First-principles data

Cs3GeF7 (space group P4/mbm)
functional: r2SCAN
cell volume per atom: 19.8 Å³/atom
lab value: volume = 20.06 Å³/atom (diffraction)

NiPd3 (space group Pmm2)
functional: r2SCAN
magnetization: 0.39 T
spin polarization of the density of states at the Fermi level: -72 %

Mg2Si2As3P (space group C2)
functional: r2SCAN
average Bader volume of Mg: 7.1 Å3
average Bader volume of Si: 12.1 Å3
average Bader volume of As: 36.1 Å3
average Bader volume of P: 35.0 Å3

SrMgCl4 (space group P2/c)
functional: r2SCAN
theoretical density: 2.77 g/cc
formation energy with respect to competing phases: 35 meV atom⁻¹
atomization energy per atom: 3.92 eV/atom